Computed values

NpCsI4 (C2/c) | r²SCAN+U | energy above the hull (EAH) 34 meV per atom | mass per unit volume 4.57 g/cm3
VSn3Br8 (R-3m) | r²SCAN+U+rVV10 | energy above the hull (EAH) 57 meV per atom | mass per unit volume 4.50 g/cm3 | formation energy per atom including spin-orbit coupling -0.859 eV atom⁻¹
NbAgNa2Se4 (I-42m) | DFT-r2SCAN | energy above the hull (EAH) 38 meV per atom | cohesive energy per atom 3.60 eV atom⁻¹ | mass per unit volume 4.78 g/cm3
LiBiSnCl6 (P-31c) | r²SCAN+rVV10 | energy above the hull (EAH) 27 meV per atom | cohesive energy per atom 3.12 eV atom⁻¹ | mass per unit volume 3.80 g/cm3 | formation energy per atom including spin-orbit coupling -1.346 eV atom⁻¹
C14H14Cl2N2O4 (P-1) | r²SCAN+rVV10 | energy above the hull (EAH) 246 meV per atom | cohesive energy per atom 4.88 eV atom⁻¹ | mass per unit volume 1.60 g/cm3
C24H24Cl2N8O4Pt (P-1) | r²SCAN+rVV10 | energy above the hull (EAH) 191 meV per atom | cohesive energy per atom 4.99 eV atom⁻¹ | mass per unit volume 1.95 g/cm3 | formation energy per atom including spin-orbit coupling -0.230 eV atom⁻¹
MoVAlO6 (P4_2nm) | r²SCAN+U | energy above the hull (EAH) 21 meV per atom | mass per unit volume 5.01 g/cm3
A-site ordered spinel Cr4GaLiO8 | r²SCAN+U | energy above the hull (EAH) 0.0 meV per atom | mass per unit volume 4.87 g/cm3
Tl4U3PuO12 (C2/m) | r²SCAN+U | energy above the hull (EAH) 36 meV per atom | mass per unit volume 10.01 g/cm3
CmZnSbO (P4/nmm) | DFT-r2SCAN | energy above the hull (EAH) 0.0 meV per atom | cohesive energy per atom 4.43 eV atom⁻¹ | mass per unit volume 9.23 g/cm3 | total magnetic moment 0.00 μB per formula unit | formation energy per atom including spin-orbit coupling -1.749 eV atom⁻¹
NaPbMnBr5 (C2/c) | r²SCAN+U+rVV10 | energy above the hull (EAH) 93 meV per atom | mass per unit volume 4.20 g/cm3 | formation energy per atom including spin-orbit coupling -1.188 eV atom⁻¹
NdPrO2S (P3m1) | DFT-r2SCAN (remark: 4f levels left out) | energy above the hull (EAH) 1 meV per atom | mass per unit volume 6.12 g/cm3
Pu3NpBa4O12 (R-3) | r²SCAN+U | energy above the hull (EAH) 17 meV per atom | mass per unit volume 8.31 g/cm3
ScCa2LiTe4 (P2/m) | r²SCAN+rVV10 | energy above the hull (EAH) 59 meV per atom | cohesive energy per atom 4.14 eV atom⁻¹ | mass per unit volume 4.66 g/cm3 | formation energy per atom including spin-orbit coupling -1.593 eV atom⁻¹
ZnLa2BaS5 (I4/mcm) | DFT-r2SCAN | energy above the hull (EAH) 0.0 meV per atom | cohesive energy per atom 5.09 eV atom⁻¹ | mass per unit volume 4.85 g/cm3
Er2HoTl3Te6 (C2/m) | r²SCAN+rVV10 (remark: 4f levels left out) | energy above the hull (EAH) 0.0 meV per atom | mass per unit volume 7.75 g/cm3 | formation energy per atom including spin-orbit coupling -1.183 eV atom⁻¹
RbSbO2 (C2/c) | DFT-r2SCAN | energy above the hull (EAH) 0.0 meV per atom | cohesive energy per atom 3.88 eV atom⁻¹ | mass per unit volume 4.71 g/cm3 | formation energy per atom including spin-orbit coupling -1.626 eV atom⁻¹
Sr3In2Cl8 (C2/m) | r²SCAN+rVV10 | energy above the hull (EAH) 112 meV per atom | cohesive energy per atom 3.89 eV atom⁻¹ | mass per unit volume 2.84 g/cm3
Cu2Sr2TeSF2 (P4mm) | DFT-r2SCAN | energy above the hull (EAH) 39 meV per atom | cohesive energy per atom 4.49 eV atom⁻¹ | mass per unit volume 5.54 g/cm3 | formation energy per atom including spin-orbit coupling -2.192 eV atom⁻¹
Cu2ZnSnS4 (I-4) | DFT-r2SCAN | energy above the hull (EAH) 2 meV per atom | cohesive energy per atom 3.62 eV atom⁻¹ | mass per unit volume 4.60 g/cm3 | formation energy per atom including spin-orbit coupling -0.572 eV atom⁻¹; vs measured: density = 4.6 g/cm³ (tetragonal), formation enthalpy = -468 kJ/mol (at 298 K, by reaction calorimetry from simple sulphides)
Tl3Br2Cl (Immm) | r²SCAN+rVV10 | energy above the hull (EAH) 38 meV per atom | cohesive energy per atom 2.89 eV atom⁻¹ | mass per unit volume 6.45 g/cm3 | formation energy per atom including spin-orbit coupling -0.918 eV atom⁻¹
C16H13Cl (P-1) | r²SCAN+rVV10 | energy above the hull (EAH) 208 meV per atom | cohesive energy per atom 5.13 eV atom⁻¹ | mass per unit volume 1.37 g/cm3
K3RbCs2H6 (C2/m) | r²SCAN+rVV10 | energy above the hull (EAH) 17 meV per atom | cohesive energy per atom 1.88 eV atom⁻¹ | mass per unit volume 2.56 g/cm3
NbNa5S4Cl2 (Amm2) | r²SCAN+rVV10 | energy above the hull (EAH) 42 meV per atom | cohesive energy per atom 3.83 eV atom⁻¹ | mass per unit volume 2.27 g/cm3